Simulation summary

KNdPdO3 (space group C2/m) / DFT-r2SCAN / calculated density: 6.00 g/cm3 / decomposition energy ΔE$_{d}$ (compound minus competing phases): -12 meV atom⁻¹
YCu$_{2}$Be$_{2}$Al (space group Cmmm, no. 65) / DFT-PBEsol / formation energy per atom: -0.3 eV/atom
ordered Mg$_{0.5}$Zn$_{0.5}$Ga$_{2}$O$_{4}$ (space group F$\bar{4}$3m, no. 216), neutral vacancy on the Ga sublattice, 28-atom cell / vdW-DF-C09 / total magnetic moment per cell: 3 μ_B / maximum local spin moment: 0.472 μ_B
LiPt$_{2}$Cu (space group R3m, no. 160) / DFT-r2SCAN / mean atomic volume: 14 Å³/atom
ScAuGe (space group P6$_{3}$mc, no. 186), at 5 GPa / PET-OMat-S (machine-learned potential) / mean atomic volume: 18 Å³/atom [experimental value: ScAuGe (P63mc) at ambient pressure: volume = 18.34 Å³/atom (diffraction)]
RhAl3 (space group Pm-3m) / DFT-r2SCAN / bulk modulus: 153 GPa
vacancy-ordered double perovskite K$_{2}$PdCl$_{6}$ / DFT-r2SCAN / calculated density: 2.84 g/cm3 / decomposition energy ΔE$_{d}$ (compound minus competing phases): -108 meV atom⁻¹ / atomisation energy per atom: 2.91 eV/atom
CrMoN$_{2}$ (space group Pmm2, no. 25) / PW91 (remark: doubtful) / calculated band gap: 0.0 eV
Y$_{2}$Sc$_{3}$N$_{5}$ (space group Immm, no. 71) / DFT-PBEsol / lattice constant a: 3.271 Å / lattice parameter b: 4.648 Å / c-axis lattice parameter: 16.39 Å / calculated density: 5.102 g/cm3 / average nearest-neighbor distance ⟨d$_{NN}$⟩: 2.277 Å / minimum nearest-neighbour distance: 2.219 Å
TiGa$_{3}$ (space group P6$_{3}$/mmc, no. 194) / DFT-r2SCAN / mean atomic volume: 16 Å³/atom [experimental value: TiGa3 (I4/mmm): volume = 15.75 Å³/atom (diffraction)]
trigonal Mg$_{3}$Sb$_{2}$ / revTPSS / mean atomic volume: 26 Å³/atom [experimental value: volume = 26.18 Å³/atom (diffraction)]
zinc-blende Sn$_{0.5}$Ge$_{0.5}$ / DFT-PBEsol / calculated density: 5.562 g/cm3 / average nearest-neighbor distance ⟨d$_{NN}$⟩: 2.647 Å / mean Ge–neighbor distance (4 nearest neighbors): 2.647 Å / mean Sn–neighbor distance (4 nearest neighbors): 2.647 Å
B2 YMg / DFT-r2SCAN (remark: without LO-TO splitting) / top zone-centre optical mode: 229 cm^-1
Sc$_{2}$GaN$_{3}$ (space group Immm, no. 71) / mBJ / calculated band gap: 1.9 eV
Ag3Pd3O8 (space group R-3m) / DFT-r2SCAN (remark: the magnetic order is undecided) / magnetization M: 0.0 μ_B/atom
wurtzite SiC, +1.5% biaxial strain in the (0001) plane / DFT-PBEsol / mean atomic volume: 11 Å³/atom [experimental value: unstrained SiC (P63mc): volume = 10.34 Å³/atom (diffraction)]
Zn$_{4}$Te$_{3}$O (space group P$\bar{4}$3m, no. 215) / PET-OMAD-S (machine-learned potential) / Hill-averaged shear modulus G$_{H}$: 28.25 GPa / Hill Young's modulus E$_{H}$: 73.63 GPa / highest Γ-point phonon frequency of the simulation cell: 342.2 cm^-1 / alloy formation enthalpy from the F$\bar{4}$3m parent compounds ZnTe and ZnO: 165.4 meV atom⁻¹ / Poisson's ratio (Voigt–Reuss–Hill average): 0.303 / longitudinal wave velocity of the polycrystalline aggregate: 4.100 km/s
LiBa$_{2}$OsO$_{6}$ (space group Fm$\bar{3}$m, no. 225) / DFT-r2SCAN / energy released on CO$_{2}$ uptake: 1.20 eV per molecule / first-step CO$_{2}$ uptake by mass: 18.6 %
NbSiAs (space group P4/nmm, no. 129), +1% biaxial strain in the (001) plane / DFT-PBEsol (remark: doubtful) / electron-phonon resistivity at 300 K: 42 μΩ-cm [experimental value: unstrained NbSiAs (P4/nmm): resistivity = 410 μΩ cm (300 K)]
BaPtP (space group P2$_{1}$3, no. 198) / DFT-r2SCAN / electron-phonon resistivity at 300 K: 136 μΩ-cm
ordered ZnS$_{0.5}$Te$_{0.5}$ (space group P$\bar{4}$m2, no. 115), +1.2% biaxial strain in the (001) plane / PET-OMat-S (machine-learned potential) / E$_{strain}$: 1.634 meV atom⁻¹ / mean in-plane stress σ$_{∥}$ (positive = tensile): 0.883 GPa
Sc3Sn2 (space group Pnma) / DFT-r2SCAN / calculated band gap: 0.0 eV
KAgCl$_{2}$ (space group Pmn2$_{1}$, no. 31) / DFT-PBEsol / calculated density: 3.61 g/cm3
Cs$_{2}$ZrBi$_{2}$ (space group Ibam, no. 72) / DFT-PBE / magnetization M: 0.0 μ_B/atom